DFT results

TlPbSeBr (space group P4/mmm) | HSE06 | computed bandgap energy: 0.45 eV
GaAl₂N₃ (space group I4/mmm), +3% strain along [100], no Poisson relaxation | HSE06@PBE | computed bandgap energy: 3.59 eV [measured: GaAl2N3 (alloy, P63mc): band gap = 4.87 eV (film, optical transmittance and reflectance)]
antifluorite K₂Te, (001) biaxial strain, ε = -2% | HSE06 | computed bandgap energy: 2.93 eV
Cs₂PbSnI₆ (space group Fm-3m) | HSE06 | computed bandgap energy: 1.33 eV [measured: CsPb0.5Sn0.5I3 (alloy, Pnma): band gap = 1.34 eV (film, optical absorption)]
CaC₂-I | PBE | computed bandgap energy: 1.35 eV
HgSnCO (space group R3m), (11-20) surface, 7.2 Å film | WC | computed bandgap energy: 0.72 eV
Na₅Bi₄ (space group Immm) | r2SCAN+rVV10 | computed bandgap energy: 0.00 eV
AgCu₂TaS₄ (space group P-42m) | HSE06 | computed bandgap energy: 2.78 eV
SbF₃ (space group R3m) | r2SCAN+rVV10 | computed bandgap energy: 5.67 eV [measured: SbF3 (Ama2): optical gap = 4.3 eV (UV-vis-NIR absorption edge)]
TaHfC₂ (space group P-3m1) | r²SCAN | computed bandgap energy: 0.00 eV
Ag₈O₃ (space group P-3m1) | r²SCAN | computed bandgap energy: 0.00 eV
hexagonal La₂O₃ (space group P-3m1), (0001) biaxial strain, ε = -1.2% | HSE06@PBE | computed bandgap energy: 5.80 eV [measured: unstrained La2O3 (hexagonal, P-3m1): band gap = 5.8 eV]
BNTe (space group P321) | r²SCAN | computed bandgap energy: 0.63 eV
Na₄OBr₂ (space group I4/mmm) | HSE06 | computed bandgap energy: 3.46 eV
CoWO₄·H₂O (space group C2/c) | r2SCAN+U | computed bandgap energy: 3.48 eV
CsLiAg₂Po₂ (space group C2/m) | r2SCAN+rVV10 | computed bandgap energy: 0.38 eV